Computed values

| compound | space group | system | lab value | theory | remark | result |
|---|---|---|---|---|---|---|
| CaLa2Se4 | I-42d | - | - | r²SCAN and r²SCAN+rVV10 | - | high-frequency dielectric constant ε_∞ 7.65; ionic dielectric constant 12.4; refractive index 2.77; birefringence magnitude 0.017; below-gap reflectance 0.220; electronic part of the polarisability (α_el) 30.1 Å³ per formula unit |
| La2MgInN | P4/mmm | - | - | r2SCAN meta-GGA | - | ω_p 2.16 eV; root-mean-square Fermi velocity 4.16 ×10⁵ m/s; ρλ 46.9 ×10⁻¹⁶ Ω m²; minimum plasma frequency 2.08 eV; ħω_p (max) 2.29 eV; resistivity–mean free path product along the best axis 45.6 ×10⁻¹⁶ Ω m² |
| Ba2NiReO6 | Fm-3m | - | saturation moment per atom 0.1 μB | r2SCAN meta-GGA | - | magnetic moment per atom 0.30 μB/atom |
| VPd2Zn | P4/mmm | in the VNi2Zn lattice | - | r²SCAN-L | - | electronic density of states near the Fermi level (within about 0.2 eV) 0.467 states/eV per atom; ⟨v_F⟩ 4.891 10⁵ m/s |
| amorphous Ti0.65Hf0.35O2 | - | - | - | r²SCAN+rVV10 | a learned potential made the glass | average Born effective charge of Hf 5.33 e; average Born effective charge of O -2.58 e; average Born effective charge of Ti 5.08 e |
| BaSrIr2N2 | P-4m2 | - | - | r2SCAN meta-GGA | - | L* (CIELAB colour) 71; CIELAB red-green coordinate a* 9; colour coordinate b* 3; chroma (C*_ab) 10 |
| La3InTe2 | Immm | - | - | r²SCAN+rVV10 | - | absorption cross section per particle volume (C_abs/V) for a small sphere immersed in water, 400 to 700 nm 20 μm²/μm³; absorption cross section per particle volume (C_abs/V) for a small sphere immersed in water, 700 to 1350 nm 9.4 μm²/μm³ |
| SrScBS4 | P21/m | - | - | r2SCAN meta-GGA | - | ΔE_hull 81 meV atom⁻¹; cohesive energy 5.03 eV/atom; D_calc 3.23 g/cc |
| MgFeRh4Al2 | P4/mmm | - | - | r2SCAN meta-GGA | - | principal EFG component V_zz at the Rh site 0.33 ×10²¹ V/m²; EFG asymmetry parameter η at the Rh site 0.98 |
| Ru2ZnP | Cmcm | - | - | r2SCAN meta-GGA | - | real dielectric function ε_1(633 nm) 7.0; ε″(633 nm) 16 |
| Np(SeO3)2 | P21/c | 237Np Mössbauer spectrum | - | r2SCAN meta-GGA | - | Np isomer shift relative to NpAl2 -5 mm/s |
| Bi4O7 | P-1 | - | - | r2SCAN meta-GGA | - | Δa/a (%) per 1% ΔV/V 0.37; per cent change in b-axis length for a unit-cell volume change of 1 per cent 0.50; linear strain along c (%) per 1% increase in volume 0.17 |